r²SCAN run on Cu8Bi2S9 in R-3m, No. 166 finished: volume = 18.9 Å³/atom
r²SCAN run on rock-salt LaAs in Fm-3m finished: volume = 29.8 Å³/atom [measured: volume 29.09 Å³/atom (diffraction)]
r2SCAN+U+rVV10 run on rubidium nickel tribromide (RbNiBr3) in P63/mmc, No. 194 finished: volume = 28.4 Å³/atom [measured: volume 28.40 Å³/atom (diffraction)]
r2SCAN+rVV10 run on tetragonal germanium disulphide in I-42d, No. 122 finished: volume = 23.3 Å³/atom [measured: volume 22.88 Å³/atom (diffraction)]